Simulation summary

r²SCAN run on CoPd8Zn2 [C2/m] finished: nearest-neighbour Pd–Zn distance = 2.59 Å, nearest-neighbour Co–Pd distance = 2.60 Å
PBEsol run on cubic Ru11 Si5 [Pm-3m] finished: formation energy = -0.20 eV/atom
HSE06 run on BiGa2AlN4 [Aem2] finished: volume = 13.0 Å³/atom
LAK run on TiCrNiAl [F-43m], -2.4% uniaxial strain along [001] finished: calculated energy band gap = 0.33 eV
r²SCAN run on orthorhombic In1 Mg6 Pd5 [Immm] finished: modulus of rigidity = 29.4 GPa, elastic modulus = 79.7 GPa, negative ratio of transverse to axial strain = 0.36, calculated density = 6.60 g/cm3, bulk modulus (K) = 91.7 GPa, universal elastic anisotropy index = 5.4
r²SCAN run on cubic Au1 Cu1 In1 Sc1 [F-43m] (remark: metallic, and in good metals electrons carry most of the heat) finished: ratio of bulk to shear moduli (K/G) = 3.41, longitudinal sound velocity v_L = 4.01 km/s, transverse speed of sound = 1.84 km/s, mean sound speed = 2.07 km/s, characteristic Debye temperature Θ = 237 K, κ_L,min = 0.63 W/m-K
r²SCAN run on half-Heusler TaFeSb, at 300 K finished: lattice thermal conductivity κ_L = 31 W/m-K, lattice thermal conductivity without isotope scattering = 31 W/m-K, polycrystalline lattice thermal conductivity (100 nm grain size) = 17 W/m-K, lattice thermal diffusivity = 14 mm²/s, C_V = 2.22 MJ/(m³ K), heat-capacity-weighted anharmonic phonon linewidth as a percentage of frequency = 0.40 [expt.: thermal conductivity 8.8 W/(m K) (polycrystal, 295 K, laser flash)]
r²SCAN run on monoclinic Ga3 O4 [P2/m] finished: modulus of rigidity = 40 GPa, elastic modulus = 104 GPa
r²SCAN run on Zr2Ni4InAl [P-3m1] finished: Bader partial charge averaged over Zr sites = 1.61 e, Bader partial charge averaged over Ni sites = -1.17 e, Bader partial charge averaged over In sites = 0.06 e, Bader partial charge averaged over Al sites = 1.41 e
r2SCAN+rVV10 run on tetragonal Al2 Si1 Te1 [I-42d] finished: bandgap pressure coefficient α_P = -29.1 meV/GPa, calculated volume deformation potential of the band gap a_V = 1.74 eV, calculated direct-gap volume deformation potential a_V = 1.74 eV, bulk modulus (K) = 59.8 GPa
r2SCAN+rVV10 with HSE06 band edges run on Mg4Ta2O9 (0001) (P-3c1) covered by CrO2 (101) (P42/mnm) (remark: this method failed a lab check: a barrier's change between two metals on one substrate) finished: n-type barrier height = 4.99 eV, p-type barrier height = 0.898 eV
r²SCAN run on orthorhombic Ge2 Hf1 Ru4 Si2 Zr2 [Immm] finished: mean density of states in a window of roughly ±0.4 eV centred on E_F = 0.573 states/eV per atom, Voigt–Reuss–Hill shear modulus = 87.89 GPa, Hill-averaged Young's modulus = 229.9 GPa, Hill-averaged Poisson ratio = 0.308, polycrystalline longitudinal elastic wave velocity v_l = 5.880 km/s, polycrystalline transverse sound velocity = 3.098 km/s